wurtzite aluminium phosphide (space group P6_3mc, No. 186) | HSE06 | theoretical Eg (direct) 3.306 eV; vs experiment: AlP (F-43m): smallest direct gap 3.6 eV (298 K)
orthorhombic Ru5GaAl6 (space group Immm, No. 71) | r2SCAN | R(450 nm) 44 % | R(550 nm) 51 % | R(633 nm) 54 % | R(650 nm) 53 %
PdCu4In3 (space group P3m1) | PBEsol+DMFT | largest paramagnetic-state d-shell local moment at long times 0.014 μB | max. instantaneous d moment 0.564 μB | quasiparticle mass renormalisation 1.003
skutterudite EuFe4Sb12 | r2SCAN | highest-frequency Sb NQR line 67.3 MHz
SrPt3Al2 (space group P6/mmm) | rev-vdW-DF2 | cell volume per atom 18 Å3/atom; vs experiment: volume 18.02 Å³/atom (293 K, diffraction)
tetragonal dizirconium silicide (space group I4/mmm, No. 139), (100) surface plane, 7.7 Å thick | r2SCAN | average distance from each atom to its closest neighbor 2.759 Å | film thickness t from the outermost nuclear positions 6.455 Å | shortest interatomic distance 2.682 Å
rhombohedral Ga2AlCrO6 (space group R3, No. 146), absolute temperature 300 K | r2SCAN+U | force from third-order IFCs as % of that from second-order IFCs at classical thermal displacements 13 | percent 4-phonon contribution to τ⁻¹ of heat-carrying phonons 4 | percentage of lattice thermal conductivity from wave-like tunnelling 2
beta-niobium(V) oxynitride, point defect N_i | r2SCAN with HSE06 band edges (remark: further charges may be stable) | PL FWHM (300 K, electron capture, initial charge 0) 0.52 eV
trigonal Ag14Mn2Se9 (space group P-3, No. 147) | r2SCAN | Ag 4d PDOS at EF (states/eV/Ag atom) 0.004 | Mn 3d PDOS at EF (states/eV/Mn atom) 0.005 | Se 4p PDOS at EF (states/eV/Se atom) 0.014
cubic Zn4B6O13 (space group I-43m, No. 217), point defect Zn_i, defect formation energy minimized over growth conditions | r2SCAN with HSE06 band edges (remark: further charges may be stable) | formation energy with the Fermi level at midgap 2.11 eV
Sc5IrAu2 (space group Pbam) | r2SCAN | DOS at EF 0.76 per eV per atom
Sr2MnTeO6 (space group I4/m) | HSE06 | theoretical band gap Eg 2.5 eV
YBO3(100) [Cmcm]/CuGaSe2(103) [I-42d] | r2SCAN+rVV10 with HSE06 band edges | hole barrier from YBO3 into CuGaSe2 -2.50 eV | electron barrier from CuGaSe2 into YBO3 3.25 eV
rock-salt chromium mononitride (space group Fm-3m, No. 225) | AM05 (remark: without LO-TO splitting) | highest Γ-point phonon frequency 366 cm^-1; vs experiment: CrN (Fm-3m): highest zone-centre phonon 403 cm⁻¹ (film, 300 K, far-infrared ellipsometry)
Na3Sb(0001) [P6_3/mmc] grown on InGaN2(100) [Pmc2_1] [wurtzite (11-20)] | r2SCAN+rVV10 | ideal work of separation (W_sep) 0.95 J m⁻² | minimum atom–atom distance between film and substrate 2.21 Å | interfacial dipole energy -1.85 eV
Rb2PdP2 (space group Cmcm), (100) surface, 13.0 Å film | PBEsol | surface energy per unit area 0.3 J m⁻²
GaMoO4F (space group P4/nmm) | r2SCAN | 4s-projected electron count per Ga site in the occupied bands 0.4 | band center ε_4s − E_VBM of occupied Ga states -6.56 eV | 4p-projected electron count per Ga site in the occupied bands 0.7 | band center ε_4p − E_VBM of occupied Ga states -4.48 eV | 4d-projected electron count per Mo site in the occupied bands 3.4 | band center ε_4d − E_VBM of occupied Mo states -4.00 eV
monoclinic In2Se2S (space group C2/m, No. 12), point defect Sn_In, 4i site at (0.12, 0, 0.44), under the growth conditions most favorable for the defect | r2SCAN+rVV10 with HSE06 band edges (remark: The perfect crystal gains by a distortion that a defect or a carrier set off in another calculation, so it is probably unstable at 0 K, and these numbers are for the undistorted form) | defect formation energy ΔHD,q (q = +1, EF = EV) -0.91 eV | defect formation energy ΔHD,q (q = -1, EF = EV) 2.01 eV
triclinic TaV2O6 (space group P1, No. 1) | r2SCAN+U | total magnetic moment per atom 0.0 μ_B/atom
MoSe2(0001) [P6_3/mmc]/BaWO4(101) [I4_1/a], fit 2 | r2SCAN+rVV10 with HSE06 band edges | hole barrier from MoSe2 into BaWO4 1.53 eV | electron barrier from BaWO4 into MoSe2 -3.28 eV
monoclinic ordered Rb0.5K1.5CdPb (space group Pm, No. 6) | r2SCAN | 6s-projected electron count per Pb site in the occupied bands 1.8 | band center ε_6s − E_VBM of occupied Pb states -8.07 eV | 6p-projected electron count per Pb site in the occupied bands 3.9 | band center ε_6p − E_VBM of occupied Pb states -1.06 eV
KBiS2 (space group P-3m1), (10-10) surface, 3.5 Å film | TPSS | theoretical band gap Eg 0.0 eV; vs experiment: bulk KBiS2 (R-3m): band gap 1.55 eV (powder, diffuse reflectance)
BaCaZnF6 (space group Imma) | HSE06 | electronic part of the relative permittivity (εel) 2.23 | real part of the refractive index 1.49 | refractive index anisotropy (Δn) 0.031 | reflectance in the transparent region below the gap 0.039 | high-frequency polarizability α∞ 9.18 Å³ per formula unit
orthorhombic SrAg2SiS4 (space group I222, No. 23) | r2SCAN | total (electronic + ionic) dielectric constant 12